Q: What does PBEsol + SOC give for 1T-PdTe₂?
A: The Drude plasma frequency in the a direction is 5.5 eV and the ħω_p,c is 5.0 eV.
When PdTe2 (P-3m1) is measured, the plasma energy is 4.5 eV (roughly, in the basal plane, at a low temperature, from the optical conductivity's spectral weight, on a single crystal) and the plasma energy is 4.5 eV (in the basal plane, 10 K, infrared reflectivity).

Task: estimate the DFT-PBEsol result for Al₃As₆B₂In (P3m1) (keeping the InAl₃B₂P₆ lattice).
Answer: average DOS within approximately ±0.4 eV of the Fermi level 0.087 states/eV per atom

Q: What does r2SCAN with HSE06 band edges give for magnesium replacing lanthanum (Mg_La) in Ca₂LaNbO₆ (R3) (remark: further charges may be stable)?
A: The acceptor ionization energy (−1/0) is 1.22 eV and the charge-state transition level (−1/0) under the CBM is 4.11 eV.

Task: estimate the DFT-PBEsol result for Mg4Cd2TeSe5 (P1) (+1% uniaxial strain along [001]) (remark: without LO-TO splitting).
Answer: top zone-centre optical mode 290 1/cm

Q: What does DFT-r2SCAN give for BiGeLiS₃ (P3m1)?
A: The atomic volume is 21 Å³ per atom.

Q: What does PET-MAD-S 1.6 (machine-learned potential) give for Ag₂F₈Sr (I422)?
A: The atomic volume is 16 Å³ per atom.

Task: estimate the GW (G₀W₀@r2SCAN) result for N₂STi₂ (Cmc2₁) (-1% uniaxial strain parallel to [001]).
Answer: computed direct gap Eg,dir 2.750 eV

Task: estimate the r2SCAN+SOC result for P₂Pd₇SnTe₂ (I4/mmm).
Answer: average DOS within approximately ±0.4 eV of the Fermi level 0.382 states/eV per atom

Q: What does DFT-r2SCAN give for a 6H-CSi(101̄2) slab (P6₃mc) (remark: may be polar)?
A: The surface energy σ is 3.6 J/m^2.
Experiment gives CSi (phase not stated) a mean surface energy of 2.8 J/m² (ceramic).

Task: estimate the r2SCAN+rVV10 result for C₁₀H₁₆CaCuO₁₀ (P1̄).
Answer: n-type DOS effective mass 17 m₀, effective density of states in the conduction band at 300 K 1.7e+21 cm⁻³, spacing of the two lowest conduction bands in the spin channel of the CBM 0.00 eV, energy offset to the CBM of the other spin channel 2.12 eV, valence band DOS mass 13 m₀ and valence band effective density of states Nv at 300 K 1.2e+21 cm⁻³

Q: What does r2SCAN+U give for Cr₃LiO₈ (C2/m)?
A: The total magnetic moment per atom is 0.0 Bohr magnetons per atom.

Q: What does r2SCAN+rVV10 with HSE06 band edges give for trigonal HfSe₂(0001)/rhombohedral MgAl₂Se₄(0001)?
A: The valence band lineup (film measured from the substrate) is -0.585 eV and the conduction band lineup (film measured from the substrate) is -1.54 eV.

Q: What does DFT-r2SCAN give for Ca₂O₂₈S₈Si (P2₁/c)?
A: The principal EFG component Vzz at the Ca site is 1.87 ×10²¹ V/m², the ηQ(Ca) is 0.64, the magnitude of CQ(Ca) is 1.85 MHz, the highest Ca NQR frequency is 0.379 MHz, the principal EFG component Vzz at the Si site is 0.98 ×10²¹ V/m² and the ηQ(Si) is 0.36.

Q: What does DFT-r2SCAN give for CeMnNi₄ (F4̄3m)?
A: The local magnetic moment on Ce is -0.41 μB, the local magnetic moment on Mn is 4.12 μB and the local magnetic moment on Ni is 0.41 μB.

Task: estimate the DFT-r2SCAN result for calcium replacing rubidium (Ca_Rb) (10-fold site) in As₂Rb₃ (C2/c) (1/18 substitution).
Answer: lattice parameter a 8.933 angstrom, lattice constant b 9.338 angstrom, unit cell dimension c 9.097 angstrom, average distance from the impurity site to the 10 nearest atoms 3.530 angstrom and per-atom volume change ΔV/V0 -2.121 %

Q: What does DFT-r2SCAN give for a COZr₄(001) slab (P2/m) (top layer Zr, then Zr and C)?
A: The work function Φ is 3.5 eV.